{"compound": "BeFe2(TeO3)4", "space_group": "I-42d", "method": "r2SCAN+U", "bulk elastic modulus [GPa]": 33}
{"compound": "PdF4", "space_group": "R3", "method": "r2SCAN", "bulk elastic modulus [GPa]": 27}
{"compound": "ZnCS3", "space_group": "R-3c", "method": "PBEsol", "bulk elastic modulus [GPa]": 66}
{"compound": "TiAgAl2", "space_group": "P-6m2", "method": "EAM (force field)", "remark": "doubtful: it relaxed to a cell whose proportions differ from the given one's by over 8%", "bulk elastic modulus [GPa]": 87}
{"compound": "In2AlAs2Sb", "space_group": "I-4m2", "method": "PBEsol", "bulk elastic modulus [GPa]": 55}
{"compound": "BaSrZrTiO6", "space_group": "Pmmm", "method": "rigid-ion Morse (force field)", "bulk elastic modulus [GPa]": 172}
{"compound": "PdAgSnSb", "space_group": "P3m1", "method": "PET-MAD-S 1.6 (machine-learned potential)", "bulk elastic modulus [GPa]": 71}
{"compound": "TlLaHf2S6", "space_group": "Pmn21", "method": "r2SCAN+rVV10", "bulk elastic modulus [GPa]": 55}
{"compound": "LuTi3H8", "space_group": "Pm-3m", "method": "PBEsol", "bulk elastic modulus [GPa]": 134}
{"compound": "HfSiS", "space_group": "P4/nmm", "method": "PBEsol", "bulk elastic modulus [GPa]": 149}
{"compound": "beta-AgI", "system": "pressure: 2 GPa", "measured": "AgI (β, P63mc) at ambient pressure: bulk modulus = 24 GPa", "method": "PBEsol", "bulk elastic modulus [GPa]": 44}
{"compound": "Mo3VS2Te6", "space_group": "Pmm2", "method": "LDA", "bulk elastic modulus [GPa]": 45}
{"compound": "TiNiP", "space_group": "P63/mmc", "system": "spin-restricted", "method": "r2SCAN", "bulk elastic modulus [GPa]": 181}
{"compound": "rock-salt TiC", "space_group": "Fm-3m", "measured": "bulk modulus = 240 GPa", "method": "PBEsol", "bulk elastic modulus [GPa]": 268}
{"compound": "aragonite-type PbCO3", "measured": "bulk modulus = 63 GPa (powder, high-pressure X-ray diffraction)", "method": "r2SCAN+rVV10", "bulk elastic modulus [GPa]": 70}
{"compound": "Ag", "space_group": "Fm-3m", "measured": "bulk modulus = 105 GPa", "method": "PET-OMAD-S (machine-learned potential)", "bulk elastic modulus [GPa]": 112}